## BiNbO4 (space group C2/c), ε_biax = +1.5% in the (010) plane
DFT-LDA results
calculated E_g^dir: 2.735 eV
measured: unstrained BiNbO4 (P-1): band gap = 3.36 eV (powder, diffuse reflectance)

## InSe3 (space group P1), at T = 600 K
r2SCAN+rVV10 results
median phonon group velocity (heat-carrying modes, minimum-κ direction): 1.0 km/s
median lifetime of the phonons responsible for heat conduction along the hardest heat-flow direction: 11 ps

## a-Mg0.28Ta0.26Hf0.24Al0.22O1.74
r²SCAN results
remark: a learned potential made the glass
static relative permittivity: 17.035

## Sn2VO4F (space group P21/c)
r2SCAN+rVV10 results
density: 5.78 g/cm3
ΔE vs. competing phases: 34 meV per atom
cohesion energy: 5.21 eV atom⁻¹

## amorphous Si69B31 oxide
r2SCAN+rVV10 results
remark: a learned potential made the glass
mean Z*_B: 2.19 e
mean Z*_O: -1.58 e
mean Z*_Si: 3.24 e

## YAuS2 (space group R-3m), self-localized electron
r2SCAN+rVV10 results
remark: no self-trapped carrier was found
polaron self-trapping energy: 0.00 eV

## La2MgPd4Si3 (space group P-4m2)
r²SCAN results
interband ε_2 at 3 eV: 6.7
interband ε_2 at 5 eV: 6.3

## monolayer zirconium triselenide stacked on monolayer mercuric iodide
r2SCAN+rVV10 results
binding energy between the layers: 10.8 meV Å⁻²
vertical distance between the layers: 3.64 angstrom
interfacial dipole shift: -0.0198 eV

## copper gallium diselenide (110) [I-42d] contacted by tantalum disilicide (10-10) [P6422]
r2SCAN+rVV10 with HSE06 band edges results
remark: this method failed a lab check: a barrier's change between two metals on one substrate
electron barrier height: 0.529 eV
hole barrier height: 0.834 eV

## TmAlS3 (space group Ama2)
r2SCAN+rVV10 results
CBM effective mass: 0.64 m_e

## ordered Cd0.6Hg0.4Te (space group Imm2)
GGA-PBEsol results
remark: without LO-TO splitting
highest phonon wavenumber at q = 0 (without LO–TO splitting): 151 cm-1

## WCrMn (space group Imma)
r²SCAN results
calculated E_g^SOC: 0.00 eV